- O8ScSi2Ta in I-4m2, tetragonal: HSE06 hybrid DFT calculated band gap 5.35 eV
- SnCdSSe in P2/m, -1.6% biaxial strain in the (001) plane: r2SCAN meta-GGA longest distance from Cd to its first shell of neighbours 2.842 Å, strain normal to the (001) plane 1.626 %
- chalcopyrite AsGa2Sb: DFT (PBEsol) (remark: without LO-TO splitting) highest zone-center phonon frequency 252 cm⁻¹
- HLi2PS4 in P1, triclinic, -3% uniaxial strain along [100], other dimensions held: DFT (PBEsol) energy relative to the unstrained cell 1.854 meV/atom, uniaxial stress, positive in tension -1.008 GPa
- graftonite ferrous orthophosphate in P21/c, monoclinic: r2SCAN+U shear modulus 35.5 GPa, Young's modulus 93.9 GPa, Poisson ratio 0.32, density 3.92 g/cm³, hydrostatic bulk modulus 85.9 GPa, universal anisotropy index 1.2 [experiment: Fe3(PO4)2 (sarcopside, P21/c): density = 3.94 g/cm³ (calculated from X-ray cell)]
- amorphous HfO2, Ir on Hf's site, mean over sites: HSE06 hybrid DFT (remark: this method failed its lab check; a learned potential made the glass) transition level above valence band (-2/-3) 3.70 eV, transition level below conduction band (-2/-3) 1.91 eV, transition level above valence band (-1/-3) 3.74 eV, transition level below conduction band (-1/-3) 1.88 eV
- Hf2Nb5Ga3Al20 in Cmmm: r2SCAN meta-GGA shear modulus 89 GPa, Young's modulus 216 GPa
- Cl2Cu2S2Sn in R-3m, rhombohedral: r2SCAN meta-GGA density 4.25 g/cm³, energy above competing phases 70 meV/atom, cohesive energy 3.38 eV/atom, states at Fermi level 0.30 per eV per atom
- B2GeRh5Sc2 in P4/mbm, tetragonal: r2SCAN + spin-orbit coupling (remark: The undoped crystal's own electrons and holes change the coefficient by 10 μV/K or more up to 10²¹ per cm³ at 300 K, up to 10²¹ at 600 K and up to 10²¹ at 900 K, and the second set's often at heavier doping and lower temperature too. Those values, of which some even have their sign reversed, hang on the overlap, and on giving electrons and holes the same relaxation time. r2SCAN can close a real gap. HSE06 gives these bands no gap) undoped Seebeck coefficient (300 K) -13 μV/K, undoped Seebeck coefficient (600 K) -24 μV/K, undoped Seebeck coefficient (900 K) -34 μV/K
- LiScRh4Ga2 in R-3m, (10-10) surface: r2SCAN meta-GGA surface energy 1.98 J/m²
- Ge3O8Si in P3221, trigonal, germanium antisite on the silicon site (Ge_Si), in the growth that favours it most: r2SCAN with HSE06 band edges formation energy with Fermi level in mid gap 0.27 eV
- Ag2HgGeTe3Se in Cm: r2SCAN+rVV10 elastic constant (C44) 16.6 GPa, elastic constant (C55) 20.5 GPa, elastic constant (C66) 8.3 GPa, elastic constant (C15) -0.5 GPa, elastic constant (C25) 2.7 GPa, elastic constant (C35) 0.8 GPa
- KMnCmWO6 in P21, monoclinic: r2SCAN+U electron density of states mass 2.0 m_e, effective density of conduction states at 300 K 6.9e+19 per cm³, distance to the next conduction band of its spin 0.15 eV, hole mass 3.1 m_e, hole density of states mass 6.8 m_e, effective density of valence states at 300 K 4.5e+20 per cm³
- TaFe4Rh in F-43m: r2SCAN meta-GGA net magnetic moment 1.63 μB per atom
- aluminium antimonide (AlSb): DFT-LDA volume 28.5 Å³ per atom [experiment: volume = 28.86 Å³/atom (diffraction)]
- CaF6K4 in R-3c, rhombohedral: r2SCAN meta-GGA calculated least direct gap 7.08 eV
- chromium orthoniobate (CrNbO4) in I41md, tetragonal: r2SCAN+U bulk over shear modulus 2.09, longitudinal sound speed 8.31 km/s, transverse sound speed 4.49 km/s, mean sound speed 5.01 km/s, Debye temperature 673 K, minimum lattice thermal conductivity 2.0 W/(m K)
- MoO6Y2 in I41/acd, tetragonal, at 300 K: r2SCAN meta-GGA lattice thermal conductivity (a) 3.0 W/(m K), lattice thermal conductivity (b) 3.0 W/(m K), lattice thermal conductivity (c) 1.6 W/(m K)
- InN2SZr4 in P-6m2, hexagonal: DFT (PBEsol) bulk modulus 162 GPa
- Al3Ca2Ge4Sn in Cm, monoclinic: r2SCAN meta-GGA formation energy -0.37 eV per atom
- beta-trisilicon tetranitride, oxygen incorporated on the nitrogen sublattice paired with germanium incorporated on the silicon sublattice (O_N–Ge_Si): PBE0 transition level above valence band (+1/-1) 3.36 eV
- In3La3PtRh2 in P-62m, hexagonal: r2SCAN meta-GGA states at Fermi level with spin-orbit coupling 0.57 per eV per atom
- Ni9Sc2Sn in P4/mmm, tetragonal: r2SCAN meta-GGA shear modulus 80.9 GPa, Young's modulus 209 GPa, Poisson ratio 0.29, density 8.19 g/cm³, hydrostatic bulk modulus 170 GPa, universal anisotropy index 0.52
- CdCu2S4Si in I-42m, tetragonal: r2SCAN meta-GGA bulk over shear modulus 2.62, longitudinal sound speed 5.35 km/s, transverse sound speed 2.69 km/s, mean sound speed 3.02 km/s, Debye temperature 336 K, minimum lattice thermal conductivity 0.84 W/(m K)
- Ca7B2 in P4/mmm: r2SCAN meta-GGA (remark: the magnetic order is undecided) largest atomic moment 0.04 μB, magnetisation 0.01 T, size of the spin polarisation at Fermi level 3 %
- C12H12CdCl2N2O2 in P-1, triclinic, nitrogen vacancy defect (Vac_N): r2SCAN+rVV10 with HSE06 band edges unpaired electrons (charge +1) 0.00, unpaired electrons (charge 0) 1
- Ba2O6WY in C2/m, monoclinic: r2SCAN+U field gradient Vzz (W) 8.78 ×10²¹ V/m², field gradient's asymmetry (W) 0.12
- KY3F10 in Fm-3m, at 300 K: r2SCAN meta-GGA frequency below which heat is carried in 100 nm grains (50%) 58 cm-1, frequency below which heat is carried in 100 nm grains (90%) 204 cm-1
- Pd3PtW2 in Pmm2, orthorhombic: r2SCAN meta-GGA shear modulus 124 GPa, Young's modulus 323 GPa, Poisson ratio 0.30, density 16.4 g/cm³, hydrostatic bulk modulus 275 GPa, universal anisotropy index 0.71
- CGe4Si in P3m1, trigonal, +1.5% uniaxial strain along [1-100]: PET-MAD-S 1.6 (machine-learned potential) lowest optical phonon at the zone centre (negative if imaginary) 66.53 cm⁻¹
- As2NiTb2 in P63/mmc, hexagonal: HSE06 hybrid DFT (remark: 4f levels left out) calculated band gap 0.00 eV
- Sr4Nb3MoO12 in Im-3m: r2SCAN+U formation energy -3.09 eV per atom